Simulation summary

r²SCAN+rVV10 predicts that an InAs(110)/InP(110) stack has an ideal work of separation of 1.54 J/m², a minimum film–substrate interatomic distance of 2.54 Å and a potential step due to the interface dipole of -0.12 eV.
r²SCAN predicts that germanium (Ge) (P4_32_12, #96) (remark: signs depend on the cell's orientation) has a r41 (ionic) of -0.07 pm/V.
r²SCAN predicts that LaY3Al8 (P3m1, #156) has a La 5d PDOS at EF (states/eV/La atom) of 0.82, a La 4f PDOS at EF (states/eV/La atom) of 0.078, an Y 4d PDOS at EF (states/eV/Y atom) of 0.90 and an Al 3p PDOS at EF (states/eV/Al atom) of 0.28.
r²SCAN predicts that YAu2ZnGa (I-4m2) has an average Bader charge of Y of 1.86 e, an average Bader charge of Au of -1.28 e, an average Bader charge of Zn of 0.34 e and an average Bader charge of Ga of 0.37 e.
r²SCAN predicts that a vanadium substitutional on zirconium in ZrRuNiIn (F-43m, #216) (sublattice concentration 1/8) has a cell length a of 6.350 Å, an average nearest-neighbor distance at the 8-coordinate dopant site of 2.639 Å and a ΔV/V (per-atom volumes) of -1.484 %.
r²SCAN+rVV10 gives C10H14Br2ClN (P-1, #2) a shear modulus μ of 4.4 GPa, a Young's modulus of elasticity of 11.7 GPa, a Poisson's ratio ν of 0.34, a theoretical density of 1.94 g/cc, a B of 11.2 GPa and a universal anisotropy of 5.6.
HSE gives Sr3Al2Sn4 (C2/m, #12) a computed band-gap energy of 0.00 eV.
HISS predicts that L12 AuCu3 (Pm-3m) has an average volume per atom of 13.4 Å³ per atom. Experimentally, AuCu3 (Pm-3m) has a volume of 13.08 Å³/atom (diffraction).
r²SCAN+rVV10 predicts that Sr2La2MgTi3O12 (P1) has a formation enthalpy of -3.56 eV/atom.
r²SCAN gives Ni5CuGe3 (P6_3/mcm, #193) a plasma energy of 4.21 eV, a r.m.s. Fermi speed of 4.17 ×10⁵ m/s, a product of resistivity and mean free path of 12.6 ×10⁻¹⁶ Ω m², a smallest principal plasma frequency of 4.10 eV, a largest principal plasma frequency of 4.27 eV and a resistivity scaling figure of merit ρλ for the best axis of 11.6 ×10⁻¹⁶ Ω m².
r²SCAN gives RaFe2S3 (Amm2, #38) an average volume per atom of 23.3 Å³ per atom.
DFT-LDA predicts that CsTlAg2Br3Cl (P1) has an average volume per atom of 30.8 Å³ per atom.